First-principles data

| Formula | Symmetry | experimental value | Method | Remark | Result |
|---|---|---|---|---|---|
| monoclinic Na2Zn2(C2O4)3·2H2O | P21/c, monoclinic | - | r2SCAN+rVV10 | - | calculated minimum direct energy gap 3.80 eV |
| orthorhombic yttrium manganese oxide YMn2O5 | Pbam, orthorhombic | optical gap 1.21 eV | r2SCAN+U | - | calculated minimum direct energy gap 1.80 eV; calculated SOC-corrected band gap 1.77 eV |
| Ba2HgZnO2Se2 | P3m1 | - | hybrid DFT (HSE06) | - | calculated minimum direct energy gap 1.87 eV; calculated SOC-corrected band gap 1.74 eV; calculated lowest direct energy gap with spin–orbit effects 1.74 eV |
| orthorhombic BrCsI2Pb | Pnma, orthorhombic | - | PBE0 | - | calculated minimum direct energy gap 3.08 eV |
| monoclinic palladium platinum phosphide PdPtP4 | P21/c, monoclinic | - | hybrid DFT (HSE06) | - | calculated minimum direct energy gap 1.34 eV |
| triclinic lithium lead nickel oxide LiPb2NiO6 | P1, triclinic | - | hybrid DFT (HSE06) | - | calculated minimum direct energy gap 1.37 eV; calculated SOC-corrected band gap 1.39 eV |
| triclinic C5H8N4O6 | P-1, triclinic | - | hybrid DFT (HSE06) | - | calculated minimum direct energy gap 3.19 eV; calculated SOC-corrected band gap 3.17 eV |
| tetragonal AlCaFGe | P4/nmm, tetragonal | - | DFT (r2SCAN) | - | calculated minimum direct energy gap 0.22 eV |
| monoclinic strontium bismuth oxide Sr3BiO6 | P21/c, monoclinic | - | hybrid DFT (HSE06) | - | calculated minimum direct energy gap 0.19 eV |
| monoclinic Fe5O12Si3 | Cc, monoclinic | - | hybrid DFT (HSE06) | - | calculated minimum direct energy gap 2.27 eV |
| tetragonal zinc indium gallium telluride ZnInGaTe4 | I-4, tetragonal | - | hybrid DFT (HSE06) | - | calculated minimum direct energy gap 1.79 eV; calculated SOC-corrected band gap 1.48 eV |
| rhombohedral CmZn3As3 | R-3, rhombohedral | - | hybrid DFT (HSE06) | - | calculated minimum direct energy gap 1.07 eV; calculated SOC-corrected band gap 0.87 eV |
| rutile F2Zn | - | band gap 7.0 eV | B3LYP | - | calculated minimum direct energy gap 6.23 eV |
| monoclinic Be2MgO10Si2Y2 | P21/c, monoclinic | - | hybrid DFT (HSE06) | - | calculated minimum direct energy gap 5.94 eV |
| tetragonal Ag2CdO4Si | I-4, tetragonal | - | hybrid DFT (HSE06) | - | calculated minimum direct energy gap 2.22 eV; calculated SOC-corrected band gap 1.23 eV |
| orthorhombic Ge2N3Rb | Cmc21, orthorhombic | - | DFT (r2SCAN) | - | calculated minimum direct energy gap 1.80 eV |
| MnB2I8 | C2/m | - | hybrid DFT (HSE06) | - | calculated minimum direct energy gap 3.16 eV; calculated SOC-corrected band gap 3.08 eV |
| monoclinic cesium potassium vanadium chloride CsKVCl6 | Cm, monoclinic | - | hybrid DFT (HSE06) | - | calculated minimum direct energy gap 2.20 eV |
| RbCO | I4/mmm | - | hybrid DFT (HSE06) | - | calculated minimum direct energy gap 3.52 eV; calculated SOC-corrected band gap 3.50 eV |
| rhombohedral potassium dysprosium telluride KDyTe2 | R-3m, rhombohedral | - | DFT (r2SCAN) | 4f levels left out | calculated minimum direct energy gap 2.60 eV |
| grattarolaite (Fe3O3(PO4)) | R3m | - | hybrid DFT (HSE06) | - | calculated minimum direct energy gap 3.84 eV |
| orthorhombic calcium yttrium antimonide Ca3Y2Sb4 | Cmcm, orthorhombic | - | DFT (r2SCAN) | - | calculated minimum direct energy gap 0.12 eV |
| cubic cesium cadmium manganese chloride Cs2CdMnCl6 | Fm-3m, cubic | - | hybrid DFT (HSE06) | - | calculated minimum direct energy gap 3.33 eV |
| monoclinic C13H15FN2O2 | C2/c, monoclinic | - | r2SCAN+rVV10 | - | calculated minimum direct energy gap 2.22 eV |
| VP2O7 | Fdd2 | - | hybrid DFT (HSE06) | - | calculated minimum direct energy gap 4.24 eV |
| Mg2SiSe4 | I-4 | - | hybrid DFT (HSE06) | - | calculated minimum direct energy gap 3.36 eV |
| rhombohedral FNTh | R-3m, rhombohedral | band gap 3.0 eV (approximate experimental value) | hybrid DFT (HSE06) | - | calculated minimum direct energy gap 3.29 eV |
| monoclinic lithium cerium actinium selenide Li2CeAcSe4 | P2/m, monoclinic | - | r2SCAN+rVV10 | - | calculated minimum direct energy gap 0.85 eV; calculated SOC-corrected band gap 0.81 eV |
| K3InBi2 | Ibam | - | r2SCAN+rVV10 | - | calculated minimum direct energy gap 0.60 eV; calculated SOC-corrected band gap 0.13 eV |
| YScS3 | Pnma | - | hybrid DFT (HSE06) | - | calculated minimum direct energy gap 1.12 eV; calculated SOC-corrected band gap 1.12 eV |
| tetragonal thallium mercury tin telluride Tl2HgSnTe4 | I-42m, tetragonal | - | hybrid DFT (HSE06) | - | calculated minimum direct energy gap 0.81 eV |
| monoclinic thallium plutonium fluoride Tl3PuF7 | Cm, monoclinic | - | hybrid DFT (HSE06) | - | calculated minimum direct energy gap 3.16 eV |